DFT results

HSE run on CsPSSe₂ (Immm), Cl replacing Se, 1 out of 16 finished: calculated widest band gap in the vicinity of the Fermi level = 1.425 eV, calculated E_LUMO − E_HOMO = 0.000 eV
HSE run on CoC₄N₆ (Pnnm) finished: calculated widest band gap in the vicinity of the Fermi level = 4.032 eV, calculated E_LUMO − E_HOMO = 4.032 eV, highest spin moment of any atom = 0.895 Bohr magnetons; vs measured: ordered moment 2.67 μB (for Co, neutron powder diffraction)
GGA-PBEsol run on Ag₂CdSiS₂Se₂ (C2), Zn replacing Ag, 1 out of 8 finished: calculated widest band gap in the vicinity of the Fermi level = 0.526 eV, calculated E_LUMO − E_HOMO = 0.000 eV
DSH run on MgAl₂O₄ (I4₁/amd), Mn replacing Mg, 1 out of 4 finished: calculated widest band gap in the vicinity of the Fermi level = 7.432 eV, calculated E_LUMO − E_HOMO = 7.432 eV, total magnetic moment per cell = 5 Bohr magnetons, highest spin moment of any atom = 4.622 Bohr magnetons
rVV10 run on MnC6N6H8O2 (C2/m), neutral H vacancy (site 3 of 3), 46-atom cell finished: calculated widest band gap in the vicinity of the Fermi level = 1.075 eV, calculated E_LUMO − E_HOMO = 1.075 eV
LDA run on Cs4Re6Se13 (C2/c), Os substituting for Re (site 2 of 3), 1 in 12 (remark: doubtful) finished: calculated widest band gap in the vicinity of the Fermi level = 0.512 eV
TASK run on montroydite (HgO) (Pnma) finished: calculated widest band gap in the vicinity of the Fermi level = 1.793 eV, calculated E_LUMO − E_HOMO = 1.793 eV; vs measured: band gap 1.9 eV (powder)
RS-DDH run on HfSn₂SiO₈ (I4̄m2), Al replacing Si, 1 out of 4 finished: calculated widest band gap in the vicinity of the Fermi level = 3.470 eV, calculated E_LUMO − E_HOMO = 1.224 eV, total magnetic moment per cell = 1 Bohr magnetons, highest spin moment of any atom = 0.223 Bohr magnetons
HSE run on rhombohedral KNbO₃ (R3m), Ge replacing Nb, 1 out of 7 finished: calculated widest band gap in the vicinity of the Fermi level = 3.272 eV, calculated E_LUMO − E_HOMO = 0.000 eV
GW (G0W0 from r2SCAN) run on Ca3MnNiO6 (R-3c) (remark: not the ground state) finished: calculated widest band gap in the vicinity of the Fermi level = 4.096 eV, calculated E_LUMO − E_HOMO = 4.096 eV
DSH run on monoclinic AlNbO₄, P replacing O (site 1 of 4), 1 out of 32 finished: calculated widest band gap in the vicinity of the Fermi level = 3.069 eV, calculated E_LUMO − E_HOMO = 3.069 eV, total magnetic moment per cell = 1 Bohr magnetons, highest spin moment of any atom = 0.360 Bohr magnetons
DD-r2SCANH run on Ba2OFAt (C2/m) finished: calculated widest band gap in the vicinity of the Fermi level = 5.205 eV, calculated E_LUMO − E_HOMO = 5.205 eV